Simulation summary

- Cs4PaO5 (cesium protactinium oxide) (#79): r2SCAN+rVV10 cell volume per atom 23.8 Å^3/atom
- BaZnAm2S5 (barium zinc americium sulfide) (#140): r2SCAN number of electrons in occupied 5p states per Ba atom 6.0, normalized first moment of the occupied Ba 5p projected density of states about E_F -12.55 eV, number of electrons in occupied 3d states per Zn atom 10, normalized first moment of the occupied Zn 3d projected density of states about E_F -6.83 eV, number of electrons in occupied 6d states per Am atom 2.0, number of electrons in occupied 5f states per Am atom 6.4
- TeSO4 (#46): r2SCAN conduction-band effective mass along a 0.30 m₀, electron m* (∥ c) 1.7 m₀, electron effective mass along the b axis 4.4 m₀
- VFe4Ga intermetallic (#65): r2SCAN Re(ε) at 633 nm 4.9, imaginary permittivity ε″ at 633 nm 25
- rocksalt SrO, -0.5% strain applied along the [110] axis: r2SCAN cell volume per atom 17.2 Å^3/atom; vs experiment: unstrained SrO (Fm-3m): volume = 14.99 Å³/atom (diffraction)
- a-Se0.54Si0.46: r2SCAN+rVV10 (remark: a learned potential made the glass) harmonic lattice specific heat C_V at 500 K 0.426 J g⁻¹ K⁻¹, harmonic lattice specific heat C_V at 600 K 0.433 J g⁻¹ K⁻¹
- MnNi3Al4 intermetallic (#47): r2SCAN Mn 3d PDOS at E_F (states/eV/Mn atom) 0.79, Ni 3d PDOS at E_F (states/eV/Ni atom) 0.43, Al 3p PDOS at E_F (states/eV/Al atom) 0.21
- SrCo(CO3)2(1 -1 1) (#2), O termination above O and SrCoC2O2: r2SCAN+U unoccupied surface-state position below the conduction band edge 0.33 eV, mean of the two principal surface stresses (tension positive) 1.1 N/m
- HgZn2S3 (Fdd2), S on Zn's site, site 8a at 0 0 1.0: r2SCAN with HSE06 band edges no-phonon line energy for electron trapping by the defect in charge state +1 1.18 eV, lattice relaxation energy for electron capture by the +1 charge state 0.49 eV, mean phonon energy of the q → q − 1 electron-capture transition with q = +1 20 meV, S (Huang–Rhys, lower bound) for e⁻ capture at q = +1 24.2, classical barrier for nonradiative electron capture in the +1 charge state 0.25 eV, luminescence peak if a centre of charge +1 captures an electron radiatively 0.69 eV
- HfN(100) grown on hexagonal MoTe2(0001): r2SCAN+rVV10 (remark: this method failed a lab check: work of separation) work of separation per unit area 1.26 J/m2
- BaLaAuS3 (barium lanthanum gold sulfide) (#62): r2SCAN+rVV10 magnitude of C_Q(La) 19.3 MHz, max. NQR freq. (La) 4.13 MHz
- Sr3Ta2O8 (strontium tantalum oxide) (#15): r2SCAN r2SCAN phonon thermal conductivity in the a direction at 300 K from Boltzmann transport theory 3.96 W/m·K, lattice contribution to the thermal conductivity along b at 300 K (Boltzmann transport, r2SCAN meta-GGA) 3.59 W/m·K, lattice thermal conductivity along the c axis at 300 K (BTE, r2SCAN) 4.44 W/m·K, thermal-conductivity-weighted median phonon mean free path at 300 K from r2SCAN BTE calculations 55.8 nm, isotopically pure average lattice thermal conductivity at 300 K (r2SCAN, BTE) 3.99 W/m·K, 4ph scattering rate Γ_4ph normalised by the total rate for heat-carrying modes at 300 K (BTE with r2SCAN force constants) 4.0 %